Computed values

formula & functional & isotropic shear modulus [GPa] & isotropic Young's modulus [GPa] & isotropic Poisson's ratio & elastic constant C11 [GPa] & elastic constant C12 [GPa] & elastic constant C13 [GPa] & experimental value \\
\hline
monoclinic Cu$_{2}$GeS$_{3}$ & revTPSS & 30.8 & 81.4 & 0.324 & 129 & 55.1 & 47.9 & - \\
H-phase Ti$_{2}$CS & LAK & 138 & 332 & 0.197 & 343 & 95.8 & 98.4 & shear modulus = 128 GPa (hexagonal MAX phase, polycrystal, 298 K, sound velocities), Young's modulus = 316 GPa (polycrystal), Poisson's ratio = 0.16 (ultrasonic pulse-echo sound velocities) \\